DFT results

LaIr₃Si₇(112̄3) surface (space group No. 167), terminated by La over Si, from the bulk band edges by HSE06 => surface ionization energy 3.09 eV
In₅As₃S₃(110) surface (space group No. 25), terminated by a half layer of In over S, from the bulk band edges by r2SCAN+rVV10 => surface ionization energy 5.50 eV
SiSe₂(100) surface (space group No. 14), terminated by Se over Se and Si, from the bulk band edges by r2SCAN+rVV10 => surface ionization energy 6.08 eV
Sr₃Se₂S(101̄1) surface (space group No. 164), terminated by a half layer of Sr over Se, Sr and S, from the bulk band edges by r2SCAN+rVV10 => surface ionization energy 4.39 eV
SrCaZnAsP(010) surface (space group No. 36), terminated by Sr over As, from the bulk band edges by HSE06 => surface ionization energy 3.06 eV
InCl3, Ti substituting for In in a sheet, 1 in 8 by HSE03 => ionization energy 6.99 eV
Sc₂S₃(101̄0) surface (space group No. 167), 7.4 Å thick layer by r2SCAN+rVV10 => surface ionization energy 6.60 eV
Ag₂InGaSe₄(110) surface (space group No. 82), terminated by Se over AgIn, from the bulk band edges by r2SCAN+rVV10 => surface ionization energy 5.64 eV
Ti3Ni4Sb4 (space group I-42m), (101) surface, ending in half a plane of Sb over Ni, from the bulk band edges by r2SCAN => surface ionization energy 4.69 eV
SrAg₂NiF₆(010) surface (space group No. 14), terminated by F over F and AgF, from the bulk band edges by HSE06 => surface ionization energy 7.32 eV
Al2Ge2O7 (space group P21/c), (100) surface, ending in O over Al, from the bulk band edges by HSE06 => surface ionization energy 9.88 eV
Nd₃Au₃Bi₄(100) surface (space group No. 220), terminated by NdAu over 2 Bi, from the bulk band edges by HSE06 (remark: 4f levels left out) => surface ionization energy 4.25 eV
Pb₅SnTe₆(010) surface (space group No. 12), 13.6 Å thick layer by r2SCAN => surface ionization energy 4.65 eV
rhombohedral La₂NiMnO₆(101̄4) surface, terminated by 2 O over La₂NiMnO₂, from the bulk band edges by r2SCAN+U => surface ionization energy 6.04 eV
PdSO₄(001) surface (space group No. 15), terminated by a half layer of Pd over O, from the bulk band edges by r2SCAN => surface ionization energy 7.38 eV
Sn₂S₃(100) surface (space group No. 11), terminated by S over Sn (out of SnS) and SnS, from the bulk band edges by r2SCAN+rVV10 => surface ionization energy 5.25 eV; vs lab value: Sn2S3 (Pnma): surface ionisation energy 4.66 eV (single crystal, XPS valence band edge and secondary electron cutoff)